Calculated properties

Ag<sub>2</sub>FeCuP<sub>2</sub>O<sub>8</sub> [#81], +1.5% uniaxial strain along [001] by DFT (r2SCAN) -> magnetization M 0.36 μ_B/atom
FeGa<sub>2</sub>Se<sub>4</sub> (iron gallium selenide) [#111] by DFT (r2SCAN) -> magnetization M 0.00 μ_B/atom
hexagonal LuFeO<sub>3</sub> [#185] by r2SCAN+U -> magnetization M 0.00 μ_B/atom [lab value: LuFeO3 (orthoferrite, Pnma): saturation moment per atom = 0.0108 μB (in a saturating field, weak ferromagnetic moment of canted antiferromagnet)]
T′-Nd2CuO4 [I4/mmm] by vdW-DF2 (remark: 4f moments left out) -> magnetization M 0.02 μ_B/atom
γ′-Ni<sub>3</sub>Al [#221] by OFR2 -> magnetization M 0.20 μ_B/atom [lab value: net moment = 0.0563 μB/atom (at a low temperature)]
GaP (gallium phosphide) [#8] by DFT (r2SCAN) -> magnetization M 0.00 μ_B/atom
Sr8GaRh3O16 [I-42m] by DFT (r2SCAN) -> magnetization M 0.00 μ_B/atom
AgPdTeO<sub>6</sub> [#163] by DFT (r2SCAN) -> magnetization M 0.11 μ_B/atom
Ca<sub>3</sub>Cu<sub>2</sub>V<sub>3</sub>O<sub>12</sub> (calcium copper vanadium oxide) [#70] by r2SCAN+U -> magnetization M 0.05 μ_B/atom
CaAl<sub>2</sub>O<sub>4</sub> (calcium aluminum oxide) [#227] by DFT (r2SCAN) -> magnetization M 0.00 μ_B/atom
TlBa<sub>2</sub>LaCu<sub>2</sub>O<sub>7</sub> [#25] by DFT (r2SCAN) -> magnetization M 0.00 μ_B/atom
Am6MoO12 [R-3] by DFT (r2SCAN) -> magnetization M 1.89 μ_B/atom
Sc2Mn2Fe3CoC2 [Fmmm] by HSE12 -> magnetization M 1.50 μ_B/atom
Rb3Cr2US6 [C2/m] by DFT (r2SCAN) -> magnetization M 0.75 μ_B/atom
CaCuN (calcium copper nitride) [#131] by DFT (r2SCAN) -> magnetization M 0.00 μ_B/atom
V<sub>3</sub>SBr<sub>7</sub> [#8] by r2SCAN+U+rVV10 -> magnetization M 0.55 μ_B/atom